Al1 Ba1 Ga1 Mg2 N4 in P2/m, monoclinic was studied in DFT-r2SCAN, where its density equals 4.77 g/cm³, its energy above competing phases equals -1 meV/atom and its cohesive energy equals 4.45 eV/atom. La6In5Ge in Cmmm was studied in DFT-r2SCAN, where its unscreened plasma energy of free electrons equals 3.11 eV, its least unscreened plasma energy over polarisations equals 2.64 eV, its lowest plasmon equals 11.81 eV, its plasmonic quality −ε1/ε2 at 633 nm equals 0.08, its sunlight absorbed by an opaque piece equals 41 % and its daylight through a 10 nm film equals 22 %. As1 Sc3 Se6 in C2/m, monoclinic was studied in r2SCAN+rVV10, where its volume equals 25.1 Å³ per atom. Ag2 Ge1 Hg1 S3 Te1 in Cm, monoclinic (biaxially strained by -1.5% in the (001) plane) was studied in DFT-r2SCAN, where its lowest optical phonon at the zone centre (negative if imaginary) equals 18.77 cm⁻¹. Within DFT-HSE06, Ba1 Ni1 Sn3 in I4mm, tetragonal (biaxially strained by -1% in the (001) plane) is found to have a theoretical band gap of 0.00 eV. Within DFT-r2SCAN, Mo3 Nb4 Ti2 in P-3m1, trigonal is found to have a theoretical band gap of 0.00 eV. Within r2SCAN+rVV10, ordered W0.75Mo0.25SeS in P3m1, trigonal is found to have an energy above hull of 29 meV/atom, a cohesive energy of 5.30 eV/atom, a density of 7.81 g/cm³ and a formation energy with spin-orbit coupling of -0.753 eV/atom. Within DFT-HSE06, Au1 Cs4 I3 in Cmmm, orthorhombic is found to have a theoretical least direct gap of 4.04 eV, a theoretical band gap with spin-orbit coupling of 3.94 eV and a theoretical least direct gap with spin-orbit coupling of 3.99 eV. Within PBE0, zinc monoarsenide in Pbca, orthorhombic (using the r²SCAN-relaxed structure) is found to have a theoretical least direct gap of 1.95 eV. Within PET-OMat, Reuss's bound at 300 K, on a structure that the potential relaxed and DFT didn't, BaV6O11 in P63/mmc is found to have a bulk modulus of 154 GPa. Within DFT-HSE06, cubic Cs2KMnF6 is found to have an isotropic shear modulus of 16.9 GPa, an isotropic Young's modulus of 43.5 GPa and an isotropic Poisson's ratio of 0.286. C in an interstitial position in glassy O-Zr-Al (18.2 at.% Zr and 18.2 at.% Al, balance O) (mean of the sampled sites, Fermi energy at the valence band edge, relative to graphitic carbon) was studied in DFT-r2SCAN (remark: the same calculation in HSE06 failed its lab check; a learned potential made the glass), where its formation energy (charge +4) equals -4.33 eV, its formation energy (charge +3) equals -1.64 eV, its formation energy (charge +2) equals -0.57 eV, its formation energy (charge +1) equals 2.06 eV, its formation energy (charge 0) equals 4.62 eV and its formation energy (charge -1) equals 7.33 eV. Within r2SCAN+rVV10, Ac1 Rb1 S4 Sn1 in P2_1/m, monoclinic (remark: has imaginary modes; without LO-TO splitting) is found to have a top optical phonon of 384 cm⁻¹. Within DFT-r2SCAN, Ir1 Sn1 Zr1 in F-43m, cubic is found to have a states at Fermi level with spin-orbit coupling of 1.49 per eV per atom. Within DFT-r2SCAN, yttrium sulfide in Pnma, orthorhombic is found to have a volume of 21.6 Å³ per atom. Measurements on Y2S3 (P21/m) find a volume of 23.57 Å³/atom (293 K, diffraction). Ge1 Mg2 O6 Ti1 in C2/m, monoclinic was studied in DFT-r2SCAN, where its hole mass (harmonic mean over directions) equals 1.012 m_e.